DFT results

formula & space group & lab value & theory & result \\
\hline
MgSnF6 & R-3, No. 148 & - & HSE06 & bulk modulus K at the HSE06 level 16 GPa; modulus of rigidity from HSE06 27 GPa; E (HSE06) 52 GPa \\
anatase TiO2 & I4_1/amd, No. 141 & TiO2 (I41/amd): thermal conductivity 13.9 W/(m K) (film, 345 nm, in the basal plane, 295 K, beam-offset time-domain thermoreflectance), thermal conductivity 4.3 W/(m K) (film, 345 nm, along c, 295 K, time-domain thermoreflectance); TiO2 (anatase, I41/amd): thermal conductivity 5.7 W/(m K) (300 nm polycrystalline sputtered film, through-thickness, electrical conductivity below 3 S/m, pulsed light heating thermoreflectance) & PBEsol & lowest q = 0 optical phonon frequency ν_opt (minus sign if imaginary) 139.6 cm-1; mean phonon thermal conductivity κ_ph at a temperature of 300 K 9.426 W/m-K; κ_L perpendicular to c at 300 K 11.29 W/m-K; lattice thermal conductivity κ_L along c at 300 K 5.694 W/m-K; κ_l,avg (300 K, no isotope scattering) 9.455 W/m-K \\